Calculated properties

K2NiF4-type Sr2TiO4 was studied in G0W0 with spin-orbit coupling, where its computed band gap equals 4.06 eV. When it is measured, the band gap is 3.52 eV (powder, 295 K, diffuse reflectance).